{"formula": "Pd5InP (tetragonal, P4/mmm, 7 atoms per cell)", "source": "lab-measured", "cell volume V": "106.7 Å³, or 15.25 Å³ per atom"}
{"formula": "LiClO4(H2O)3 (P63mc, Z = 2, X-ray and neutron diffraction)", "source": "lab-measured", "cell volume V": "281.5 Å³, or 9.38 Å³ per atom"}
{"formula": "Sr2Al6O11 (Pnnm, 76 atoms per cell, diffraction)", "source": "lab-measured", "cell volume V": "899.5 Å³, or 11.84 Å³ per atom"}
{"formula": "NpS (NaCl type, Fm-3m, Z = 4)", "source": "lab-measured", "cell volume V": "169.3 Å³, or 21.16 Å³ per atom"}